{"compound": "layered LiCrO2", "space_group": "R-3m", "method": "DFT-HSE06", "maximum magnitude of the atomic-sphere moment μ(Cr) [μ_B]": 2.44, "experiment": "ordered moment = 2.68 μB (for Cr, give or take 0.13)"}
{"compound": "Pt3Pd12Co", "space_group": "P4/mmm", "method": "DFT-r2SCAN", "number of 3d electrons per cobalt atom in filled states": 7.5, "occupied Co 3d band centre relative to E_F [eV]": -2.69, "number of 4d electrons per palladium atom in filled states": 9.3, "occupied Pd 4d band centre relative to E_F [eV]": -2.73, "number of 5d electrons per platinum atom in filled states": 9.0, "occupied Pt 5d band centre relative to E_F [eV]": -2.92}